First-principles data

| Crystal | Symmetry | Case | Functional | Remark | Result | measured |
|---|---|---|---|---|---|---|
| Cu6Sn5 | C2/c | - | rVV10 | - | isotropic shear modulus 31.9 GPa; isotropic Young's modulus 83.9 GPa; isotropic Poisson's ratio 0.315; elastic constant C11 127 GPa; elastic constant C12 54.0 GPa; elastic constant C13 51.2 GPa | shear modulus = 35.9 GPa (ultrasonic pulse-echo), Young's modulus = 94.4 GPa (ultrasonic pulse-echo), Poisson's ratio = 0.31 (ultrasonic pulse-echo) |
| Ge₃Si₆C₅ | R3m | external pressure of 1 GPa | rev-vdW-DF2 | - | density of states within about 0.4 eV of the Fermi level 0.298 states/eV per atom | - |
| Ga₅Al₃P₅As₃ | Pm | sulfur atom occupying a phosphorus lattice site (S_P) (site 5 of 5), substituted fraction x = 1/10 | vdW-DF2 | - | substitution energy 0.0 eV | - |
| Ca2CuRh3O8 | Cm | at 600 K | r2SCAN | - | median free path (heat carriers) 28 nm; median speed (heat carriers) 2.9 km/s; median lifetime (heat carriers) 7.4 ps | - |
| Zr₂Mn | C2/m | - | r2SCAN | - | states at the Fermi level per eV per atom of its element (Zr 4d) 0.92; states at the Fermi level per eV per atom of its element (Mn 3d) 0.47 | - |
| RaNiCl₆ | R3̄m | - | HSE06 | doubtful | mean electron effective mass 0.71 electron masses | - |
| CuAu-ordered GaAlN2 | P-4m2 | electrons | HSE06 with spin–orbit coupling | - | Seebeck coefficient at 600 K (doping 1e+18 per cm³) -424 μV/K; Seebeck coefficient at 600 K (doping 1e+19 per cm³) -233 μV/K; Seebeck coefficient at 600 K (doping 1e+20 per cm³) -98 μV/K | - |
| Y₄Si₂C | C2/m | - | r2SCAN | - | mean Bader charge (Y) 1.48 e; mean Bader charge (Si) -1.78 e; mean Bader charge (C) -2.36 e | - |
| a-GeAsSeS (atomic ratio Ge:As:Se:S = 18:12:45:25) | - | - | r²SCAN with HSE06's shift | a learned potential made the glass | refractive index at 1550 nm 2.375 | - |
| L12 Mn3Ir | Pm-3m | (110) surface, ending in half a plane of MnIr over 2 Mn | r2SCAN | - | moment within spheres of topmost atoms (Mn) 4.01 μB | - |
| Sc₂In | P6₃/mmc | - | r2SCAN | - | mean on site force constant (Sc) 79 N/m; mean on site force constant (In) 94 N/m | - |
| CuAl₂Si | P6₃/mmc | - | PBEsol | - | bulk modulus 94 GPa | - |